As4Ba2Li4Sr [Immm] / r2SCAN meta-GGA / volume: 23.2 Å³/atom
DyIn4Pt4 [P63/mmc] / r2SCAN meta-GGA / plasma frequency: 5.05 eV / rms Fermi velocity: 7.35 ×10⁵ m/s / resistivity times mean free path: 15.1 ×10⁻¹⁶ Ω m² / lowest plasma frequency: 2.52 eV / highest plasma frequency: 5.92 eV / resistivity times mean free path along best axis: 11.2 ×10⁻¹⁶ Ω m²
Ga3AlP2Sb2 [R3m] / HSE06 hybrid DFT / calculated smallest direct gap: 0.286 eV
AlI3La2 [P-3m1] / r2SCAN meta-GGA / ratio of the second-greatest to the greatest of the three principal plasma energies: 1 / share of sunlight that a flat surface absorbs: 74 % / transmittance of daylight through a film 200 nm thick: 1 % / plasmonic quality −ε1/ε2 at 555 nm: 0.00 / reflectance at 555 nm: 19 % / contrast of the reflectance between polarisations at 555 nm: 0 points
C3Hf2S3Zr4 [C2/c] / r2SCAN meta-GGA / volume: 15.3 Å³/atom
Cu2Sb-type AlGeMn [P4/nmm], -2.25% biaxial strain in the (001) plane / HISS / net magnetic moment: 1.06 μB/atom; vs observed: unstrained AlGeMn (Cu2Sb type, P4/nmm): saturation moment per atom 0.567 μB
GaLa2Pd2 [P4/mbm] / r2SCAN meta-GGA / calculated band gap: 0.00 eV
La3ONSe2 [C2/m], electrons / HSE06 + spin-orbit coupling / Seebeck coefficient at 600 K (doping 1e+18 per cm³): -607 μV/K / Seebeck coefficient at 600 K (doping 1e+19 per cm³): -410 μV/K / Seebeck coefficient at 600 K (doping 1e+20 per cm³): -225 μV/K / Seebeck coefficient at 600 K (doping 1e+21 per cm³): -97 μV/K
Ni3O4 [Fd-3m] / r2SCAN+U / interband ε2 (3 eV): 2.4 / interband ε2 (5 eV): 3.8
Cu5Ni5PtW [Cm] / r2SCAN meta-GGA / lattice constant a: 11.03 Å / lattice constant b: 3.667 Å / lattice constant c: 6.964 Å / density: 11.67 g/cm³ / mean distance to the nearest neighbour: 2.483 Å / β of the conventional cell: 90.33 °
BaCuGdSe3 [Cmcm], at 600 K / r2SCAN+rVV10 / frequency below which heat is carried (50%): 40 cm-1 / frequency below which heat is carried (90%): 107 cm-1
Na2O4S [Pnma] / r2SCAN meta-GGA / electronic permittivity by r2SCAN: 2.24
Cu2O [Imma] / HSE06 + spin-orbit coupling / undoped Seebeck coefficient (600 K): -568 μV/K / undoped Seebeck coefficient (900 K): -377 μV/K
Cu2Ni3Y [P6/mmm], +1.5% biaxial strain in the (0001) plane, other dimensions held / vdW-DF3-opt2 / density of states within about 0.2 eV of the Fermi level: 0.705 states/eV per atom / energy relative to the unstrained cell: 5.030 meV/atom / mean in-plane stress, positive in tension: 4.698 GPa
IrSiTe [P21/c], (100) surface plane, Te-terminated, with Ir beneath / r2SCAN meta-GGA / empty surface states below conduction bottom: 0.50 eV / tensile surface stress averaged over directions: 2.7 N/m
La3Te2S [P-3m1] / r2SCAN+rVV10 / colour CIELAB (L*): 51 / colour CIELAB (a*): 12 / colour CIELAB (b*): 8 / colour CIELAB (C*): 14
YHfCo2Zn [Imm2] / r2SCAN meta-GGA / Neel temperature: 149 K / mean field temperature: 355 K / Curie Weiss temperature: 257 K / magnon bandwidth: 369 meV
BaCu2GeS4 [P3121], La on Ba's site / DD-RSH-CAM / transition level above valence band (+1/-1): 2.70 eV / transition level below conduction band (+1/-1): 0.37 eV
AgIn16Ge16Te47 [P1] / r2SCAN+rVV10 / bulk modulus: 25 GPa
LiHg2AlSe4 [I-4] / AM05 (remark: doubtful: it includes the strain energy of another functional's geometry) / formation energy: -0.62 eV/atom
CrO6Sc3 [R-3] / r2SCAN0 / volume: 11.2 Å³/atom
Na2Ga2GeSe6 [Fdd2] / HSE06 hybrid DFT / calculated band gap: 2.85 eV
Al4CaHf4Mg3O24Y4 [I-4] / an estimate of Ce³⁺'s light (PBEsol ΔSCF and a learned potential's force constants) / estimated Stokes shift of Ce³⁺: 0.16 eV / estimated width of each of Ce³⁺'s two emission bands at 300 K: 170 meV
Co2Ga2Sn [P-3m1], (0001) surface plane, Ga-terminated, with Co beneath / r2SCAN meta-GGA / outer atoms move out from slab middle (Ga): -0.04 Å
MoNb5Pt4 [P4/mmm] / r2SCAN meta-GGA / density of states within about 0.2 eV of the Fermi level: 0.942 states/eV per atom
Cs2MgBr4 [I4/mmm] / r2SCAN+rVV10 / electron mass (in the ab plane): 0.35 m_e / electron mass (along c): 0.47 m_e
SrGdAuTe3 [Cmcm] / r2SCAN+rVV10 / hole mass (along a): 0.19 m_e / hole mass (along c): 0.89 m_e / hole mass (along b): 1.2 m_e
NNpOsP [P4/nmm] / r2SCAN meta-GGA / mean interband ε2 from 800 to 2500 nm: 18
Ba2LuNbO6 [Fm-3m] / r2SCAN meta-GGA / shear modulus: 94 GPa / Young's modulus: 234 GPa
Cu3S4Te [Pmn21] / r2SCAN meta-GGA / colour CIELAB (L*): 72 / colour CIELAB (a*): 2 / colour CIELAB (b*): 0.00 / colour CIELAB (C*): 2
C8H5CuN2O2 [P21/c] / r2SCAN+rVV10 / elastic constant (C11): 23.5 GPa / elastic constant (C12): 13.9 GPa / elastic constant (C13): 9.9 GPa / elastic constant (C22): 47.8 GPa / elastic constant (C23): 20.3 GPa / elastic constant (C33): 44.3 GPa
BaBiLaO6Sr [P-1] / r2SCAN shifted to the HSE06 gap / refractive index at long wavelengths: 2.01 / electronic permittivity: 4.05 / refractive index at 589 nm: 2.07 / birefringence at long wavelengths: 0.020 / birefringence at 589 nm: 0.021 / Abbe number: 24